Computed values

HfF4 [I41/amd] / HSE06 / calculated band gap: 9.06 eV
monoclinic BaP [C2/m] / r²SCAN+rVV10 / energy above hull: 32 meV/atom / cohesive energy: 4.10 eV/atom / density: 4.58 g/cm³
NiPt [Cmcm] / r2SCAN / states at the Fermi level per eV per atom of its element (Ni 3d): 1.29 / states at the Fermi level per eV per atom of its element (Pt 5d): 0.51
monoclinic Cu2CdSnSe2S2 [C2], hole carriers / r²SCAN with spin–orbit coupling (remark: The undoped crystal's own electrons and holes change the coefficient by 10 μV/K or more up to 10¹⁹ per cm³ at 300 K, up to 10²⁰ at 600 K and up to 10²⁰ at 900 K, and the second set's often at heavier doping and lower temperature too. Those values, of which some even have their sign reversed, hang on the gap, and on giving electrons and holes the same relaxation time. r2SCAN usually makes a gap too narrow. HSE06 gives these bands a gap of 0.83 eV) / Seebeck coefficient at 600 K (doping 1e+18 per cm³): -69 μV/K / Seebeck coefficient at 600 K (doping 1e+19 per cm³): 107 μV/K / Seebeck coefficient at 600 K (doping 1e+20 per cm³): 283 μV/K / Seebeck coefficient at 600 K (doping 1e+21 per cm³): 124 μV/K
rhombohedral Ca3Ni8Pd [R-3m] / r2SCAN / volume: 14.7 Å³/atom
cubic HfNi4Au [F-43m] / PET-OMat-S (machine-learned potential) / lowest optical phonon at the zone centre (negative if imaginary): 117.7 cm⁻¹
hexagonal ScNb6Sn6 [P6/mmm] / r2SCAN / mean Bader charge (Sc): 1.50 e / mean Bader charge (Nb): 0.51 e / mean Bader charge (Sn): -0.76 e
tetragonal CoNi4 [I4/m] / r2SCAN / bulk modulus: 219 GPa
monoclinic SrBiO(BO3) [C2/m] / r2SCAN / mean electron effective mass: 0.80 m_e
monoclinic CsTi5Te8 [C2/m] / r²SCAN+rVV10 / log moment slope with log volume: 1.11 / hydrostatic bulk modulus: 41.8 GPa
Ti3Cu4SiGe [P-62c] / PET-OMAD-S (machine-learned potential) / shear modulus (Hill average): 71.56 GPa / Young's modulus (Hill average): 184.1 GPa / highest zone-centre vibration of the computed cell: 377.6 cm⁻¹ / energy relative to the P-6 order: 1.362 meV/atom / Poisson's ratio (Hill average): 0.287 / longitudinal speed of sound in a polycrystal: 5.931 km/s
monoclinic Ba2Mg2As2O [C2/m], CB electrons / HSE06 with spin–orbit coupling / Seebeck coefficient at 300 K (doping 1e+18 per cm³): -377 μV/K / Seebeck coefficient at 300 K (doping 1e+19 per cm³): -189 μV/K / Seebeck coefficient at 300 K (doping 1e+20 per cm³): -57 μV/K
Hf2Co [I4/mcm] / r2SCAN / sizes of spin moments (with spin-orbit coupling, Co): 0.73 μB
strontium metavanadate (001) with a cubic zirconia(110) overlayer, fit 2 / r²SCAN+rVV10 / work of separation: 1.34 J/m² / shortest distance across: 1.96 Å / interface dipole: -1.32 eV
tetragonal MgAg2GeTe4 [I-42m] / SevenNet-l3i5 (machine-learned potential) / volume: 33.0 Å³/atom
tetragonal La2Ni4GeP3 [P-4m2] / r2SCAN / band centre from the Fermi level (filled shells, Ge 4s): -8.85 eV / electrons per atom (filled shells, Ge 4p): 2.8 / band centre from the Fermi level (filled shells, Ge 4p): -3.78 eV / electrons per atom (filled shells, P 3p): 3.8 / band centre from the Fermi level (filled shells, P 3p): -4.20 eV
orthorhombic Se [C222_1] / r²SCAN+rVV10 / hole mass (along c): 0.89 m_e / hole mass (along a): 0.94 m_e / hole mass (along b): 1.2 m_e; vs lab value: Se (trigonal, P3121): hole mass 1.4 m_e (density-of-states)
triclinic NiGa2Se4 [P1] / r2SCAN / electron density of states mass: 6.7 m_e / effective density of conduction states at 300 K: 4.3e+20 per cm³ / distance to the next conduction band of its spin: 0.01 eV / hole mass: 2.0 m_e / hole density of states mass: 4.8 m_e / effective density of valence states at 300 K: 2.6e+20 per cm³
orthorhombic NdCrS3 [Pnma], 300 K / r2SCAN / lattice thermal conductivity (a): 3.2 W/(m K) / lattice thermal conductivity (b): 7.7 W/(m K) / lattice thermal conductivity (c): 3.8 W/(m K)
Sc4RhGa3 [Pmm2] / r2SCAN / field gradient Vzz (Rh): 4.87 ×10²¹ V/m² / field gradient's asymmetry (Rh): 0.66
YCr2S4 [Imma] / HSE06 / calculated least direct gap: 1.96 eV
triclinic AsS2 [P-1] / r²SCAN and r²SCAN+rVV10 / electronic permittivity: 7.91 / ionic permittivity: 10.8 / refractive index: 2.81 / birefringence: 0.908 / reflectance below the gap: 0.226 / electronic polarisability: 12.1 Å³ per formula unit
monoclinic FePS [P2_1/c], hole carriers / r²SCAN with spin–orbit coupling (remark: The undoped crystal's own electrons and holes change the coefficient by 10 μV/K or more up to 10¹⁹ per cm³ at 600 K and up to 10²⁰ at 900 K, and the second set's often at heavier doping and lower temperature too. Those values, of which some even have their sign reversed, hang on the gap, and on giving electrons and holes the same relaxation time. r2SCAN usually makes a gap too narrow) / highest power factor over relaxation time (300 K): 28 ×10¹⁰ W/(m K² s) / highest power factor over relaxation time (600 K): 41 ×10¹⁰ W/(m K² s) / highest power factor over relaxation time (900 K): 42 ×10¹⁰ W/(m K² s)
rutile SnO2 / HSE06 / calculated band gap: 2.90 eV; vs lab value: band gap 3.6 eV (300 K, optical)
β-Be(OH)2 / r2SCAN / elastic constant (C11): 105 GPa / elastic constant (C12): 5.3 GPa / elastic constant (C13): 40.1 GPa / elastic constant (C22): 121 GPa / elastic constant (C23): 51.9 GPa / elastic constant (C33): 98.7 GPa
Y2NiAl6Si4 [R-3m] / r2SCAN / elastic constant (C11): 178 GPa / elastic constant (C12): 57.5 GPa / elastic constant (C13): 47.8 GPa / elastic constant (C33): 159 GPa / elastic constant (C44): 58.1 GPa / elastic constant (C14): 11.4 GPa
PbSbO2I [Cmcm], (100) surface, 11.5 Å film / HSE06 / calculated smallest direct gap: 2.395 eV; vs lab value: bulk PbSbO2I (alloy, I4/mmm): band gap 2.48 eV (UV/Vis diffuse reflectance)
tetragonal CaBi [P4/mmm] / r²SCAN+rVV10 / plasma frequency: 6.58 eV / rms Fermi velocity: 12.5 ×10⁵ m/s / resistivity times mean free path: 14.4 ×10⁻¹⁶ Ω m² / lowest plasma frequency: 2.39 eV / highest plasma frequency: 7.88 eV / resistivity times mean free path along best axis: 10.1 ×10⁻¹⁶ Ω m²
orthorhombic YAu2 [Cmcm] / r2SCAN / nearest neighbours (Y–Au): 2.90 Å / nearest neighbours (Au–Au): 2.94 Å
monoclinic LiTiO2F [C2/m] / r²SCAN+rVV10 / bulk modulus: 93 GPa
monoclinic C6H8N2 [P2_1/c], at 1.5 GPa / HSE06+D3(BJ) / calculated smallest direct gap: 4.102 eV
tetragonal LaSc2Pt2 [I4/mmm] / r2SCAN / colour CIELAB (L*): 77 / colour CIELAB (a*): -5 / colour CIELAB (b*): 16 / colour CIELAB (C*): 17